Computed values

Crystal, Symmetry, Case, Functional, Remark, Result, lab value
BaSm₂ZnO₅, "Pnma, no. 62", -, HSE06, -, volume 15 Å³/atom, volume 14.66 Å³/atom (diffraction)
B1 rubidium fluoride, -, -, "PET-OMATPES (a learned potential that was trained on r2SCAN), at its own relaxed structure and not DFT's", -, energy of formation -2.9 eV/atom, formation enthalpy -131.9 kcal/mol (298 K)
Cs₂PuBrCl₅, "Cm, no. 8", -, PBEsol+U, -, net moment 0.4 μB/atom, -
RbAg₂Cl₃, "Immm, no. 71", -, r2SCAN+rVV10, -, energy of formation -1.2 eV/atom, -
Pt₂Pd₅, "C2/m, no. 12", "(001) plane strained biaxially by +2%, remaining dimensions unchanged", WC, -, density of states within about 0.2 eV of the Fermi level 2.127 states/eV per atom, -
ScZrAu₂Ga₂, "P6̄m2, no. 187", -, r2SCAN, -, mean Bader charge (Sc) 1.66 e; mean Bader charge (Zr) 1.55 e; mean Bader charge (Au) -1.45 e; mean Bader charge (Ga) -0.16 e, -
Ba₂Ag₄ZnIn₃, "P4̄m2, no. 115", -, r2SCAN, -, field gradient Vzz (Ba) -1.91 ×10²¹ V/m²; field gradient's asymmetry (Ba) 0.49; quadrupole coupling size (Ba) 10.9 MHz; highest NQR line (Ba) 5.66 MHz; field gradient Vzz (Zn) 4.48 ×10²¹ V/m²; field gradient's asymmetry (Zn) 0.00, -
Ca₂Y₃Co₅C₅, "P4̄, no. 81", -, r2SCAN, -, net moment 0.0 μB/atom, -
Ba2ScCl7, P21/c, -, r2SCAN+rVV10 shifted to the HSE06 gap, -, refractive index at 589 nm (at 36° from a) 1.81; refractive index at 589 nm (at 42° from c) 1.83; refractive index at 589 nm (along b) 1.83, -
C₇H₄BrN, "P2₁/c, no. 14", -, r2SCAN+rVV10 shifted to the HSE06 gap, -, refractive index at 589 nm (at 12° from a) 1.64; refractive index at 589 nm (along b) 1.93; refractive index at 589 nm (at 17° from c) 2.10, -
Ag₂Cd(CO₃)₂, "R3̄, no. 148", -, r2SCAN, -, electron density of states mass 0.62 m_e; effective density of conduction states at 300 K 1.2e+19 per cm³; distance to the next conduction band 1.60 eV; hole mass 4.6 m_e; hole density of states mass 9.6 m_e; effective density of valence states at 300 K 7.4e+20 per cm³, -
wurtzite CdTe, P63mc, -, r2SCAN+rVV10, -, thermal pressure at 300 K (a) 0.57 MPa/K; thermal pressure at 300 K (b) 0.57 MPa/K; thermal pressure at 300 K (c) 0.58 MPa/K, -
SrHf₇O₁₅, "P1̄, no. 2", -, r2SCAN, -, bulk over shear modulus 2.13; longitudinal sound speed 5.34 km/s; transverse sound speed 2.87 km/s; mean sound speed 3.20 km/s; Debye temperature 416 K; minimum lattice thermal conductivity 1.2 W/(m K), -
PtZn₂Al, "Pmmn, no. 59", -, r2SCAN, -, field gradient Vzz (Zn) -1.87 ×10²¹ V/m²; field gradient's asymmetry (Zn) 0.09; quadrupole coupling size (Zn) 5.51 MHz; highest NQR line (Zn) 1.65 MHz; field gradient Vzz (Al) 1.12 ×10²¹ V/m²; field gradient's asymmetry (Al) 0.08, -
C₁₂H₈CdN₂O₄S, "P4̄2₁m, no. 113", -, r2SCAN and r2SCAN+rVV10, -, largest electrons' part of the Pockels coefficient 0.03 pm/V, -
Fr₃LuF₆, "I4/m, no. 87", "neutral missing F atom (6-fold site), supercell size: 30 atoms, reference: pure elements", r2SCAN, doubtful, defect formation energy 6.6 eV, -
amorphous Si0.8Al0.2O1.63N0.18 on 4H-SiC, -, -, r2SCAN with hybrid band edges, a learned potential made the glass, hole barrier 2.861 eV, -
Fe2GeO4, Fd-3m, -, HSEsol, -, theoretical band gap 2.0 eV, "optical gap 2.3 eV (spinel, single crystal, approximate, optical absorption edge)"
VFeRh₂, "I4/mmm, no. 139", -, r2SCAN, -, resistivity times mean free path along worst axis 8.82 ×10⁻¹⁶ Ω m², -
PtTe, "R3̄m, no. 166", "+2.4% [11̄00] uniaxial strain, lateral dimensions fixed", r2SCAN+D3(BJ), -, lowest optical phonon at the zone centre (negative if imaginary) 85.11 cm⁻¹, -
C₃H₁₂BN (trimethylamine borane), "P2₁/c, no. 14", -, r2SCAN+rVV10, -, electron density of states mass 2.2 m_e; effective density of conduction states at 300 K 8e+19 per cm³; distance to the next conduction band 0.06 eV; hole mass 13 m_e; hole density of states mass 12 m_e; effective density of valence states at 300 K 1e+21 per cm³, -
wurtzite aluminum nitride, -, complex formed by substitutional S on the N site and a N interstitial, PBE0, the host may rearrange around S_N–N_i(-2), transition level above valence band (0/-2) 4.91 eV, -
Hf₆ZnAl₂, "P6̄2m, no. 189", -, r2SCAN, -, unscreened plasma energy of free electrons 3.99 eV; least unscreened plasma energy over polarisations 1.72 eV; lowest plasmon 15.99 eV; plasmonic quality −ε1/ε2 at 633 nm 0.00; sunlight absorbed by an opaque piece 43 %; daylight through a 10 nm film 21 %, -
NiMnVS4, Imma, -, r2SCAN, -, mean Bader basin volume (Ni) 12.6 Å³; mean Bader basin volume (Mn) 9.7 Å³; mean Bader basin volume (V) 9.3 Å³; mean Bader basin volume (S) 21.5 Å³, -
Sc₄OsCl₄, "C2/c, no. 15", -, r2SCAN shifted to the HSE06 gap, -, refractive index at 589 nm (along b) 3.49; refractive index at 589 nm (at 11° from a) 3.67; refractive index at 589 nm (at 11° from c) 4.38, -
SrCa₂Ag₂Sn₂, "R3̄m, no. 166", 119Sn Mössbauer resonance, r2SCAN, -, isomer shift against CaSnO3 or SnO2 (Sn) 1.74 mm/s; quadrupole splitting (Sn) -0.08 mm/s; field gradient Vzz (Sn) 0.91 ×10²¹ V/m²; field gradient's asymmetry (Sn) 0.00, -
Ge₄₈Te₂₁Se₂₃S₈ glass, -, -, r2SCAN with HSE06's shift, a learned potential made the glass, refractive index at 1550 nm 3.855, -
SrMgIn₃, "I4̄m2, no. 119", -, r2SCAN, -, vibrational free energy (50 K) 20 meV/atom; vibrational free energy (100 K) 13 meV/atom; vibrational free energy (200 K) -15 meV/atom; vibrational free energy (298 K) -55 meV/atom; vibrational free energy (600 K) -222 meV/atom; vibrational free energy (1000 K) -502 meV/atom, -
Mo₀.₈₇₂Sn₀.₁₂₈S₂, "R3m, no. 160", random solid solution, r2SCAN+rVV10, -, volume 19 Å³/atom, -
Ge₅F₁₂, "P2₁/c, no. 14", -, r2SCAN+rVV10, -, elastic constant (C11) 46.9 GPa; elastic constant (C12) 11.8 GPa; elastic constant (C13) 9.6 GPa; elastic constant (C22) 44.7 GPa; elastic constant (C23) 9.5 GPa; elastic constant (C33) 31.7 GPa, -
cubic praseodymium dihydride, -, -, r2SCAN, -, states at the Fermi level per eV per atom of its element (Pr 5d) 0.71; states at the Fermi level per eV per atom of its element (H 1s) 0.005, -
wurtzite ZnO, P63mc, Si on Zn's site next to a vacancy of Zn, PBE0, -, binding energy (positive if they attract) (Si_Zn(+2) + v_Zn(0) → Si_Zn–v_Zn(+2)) 0.85 eV; binding energy (positive if they attract) (Si_Zn(+2) + v_Zn(-1) → Si_Zn–v_Zn(+1)) 1.57 eV; binding energy (positive if they attract) (Si_Zn(+2) + v_Zn(-2) → Si_Zn–v_Zn(0)) 2.14 eV, -